Simulation summary

Q: What does r2SCAN meta-GGA give for KBaY(BO3)2 in R3m?
A: The electron density-of-states effective mass is 0.57 mₑ, the effective conduction band density of states (300 K) is 1.1e+19 per cm³, the energy offset of the second conduction band from the first is 0.62 eV, the mh is 1.8 mₑ, the hole DOS mass mdh is 2.9 mₑ and the effective density of states in the valence band at 300 K is 1.2e+20 per cm³.

Q: What does r2SCAN+rVV10 with HSE06 band edges give for Ba vacancy in Ba2CaBi2 in Cmc21 (site 4a at 0 0.04 0, in the growth that favours it most)?
A: The charge-state -2 formation energy (EF at the VB maximum) is 3.55 eV.

Q: What does r2SCAN meta-GGA give for the (1 0 0) surface plane of RhPb2 in I4/mcm?
A: The work function φ is 3.87 eV.

Task: estimate the r2SCAN meta-GGA result for Ac2AgIn3 in Cm.
Answer: plasma frequency ωp 2.53 eV, Fermi velocity vF (rms) 3.81 ×10⁵ m/s, resistivity–mean free path product (ρλ) 32.9 ×10⁻¹⁶ Ω m², lowest free-carrier plasma energy 2.14 eV, largest intraband plasma frequency 2.75 eV and ρ0λ along the best axis 28.9 ×10⁻¹⁶ Ω m²

Q: What does r2SCAN meta-GGA give for W2RhIr9 in P4/mmm?
A: The small-sphere absorption in water over the 400–700 nm range is 7.6 μm²/μm³ and the small-sphere absorption in water over the 700–1350 nm range is 2.5 μm²/μm³.

Task: estimate the HSE06 hybrid DFT result for GaTaO4 in Cmmm.
Answer: calculated minimum direct energy gap 3.63 eV, calculated E_gap with SO coupling 3.64 eV and calculated Eg^dir (with SOC) 3.64 eV
Experimentally, GaTaO4 (P2/c) has a band gap of 4.61 eV (powder, diffuse reflectance).

Q: What does r2SCAN+rVV10 give for C7H16NPSi in P21/m?
A: The elastic stiffness constant C46 is -0.3 GPa.

Q: What does r2SCAN meta-GGA give for EuTiO3Cl in C2/m (at T = 300 K)?
A: The lattice contribution to the thermal conductivity along a within one grain of size 100 nm is 2.7 W m-1 K-1, the lattice thermal conductivity along the b axis within a single 100 nm grain is 4.5 W m-1 K-1 and the single-grain lattice thermal conductivity κl (c axis, 100 nm grain) is 1.4 W m-1 K-1.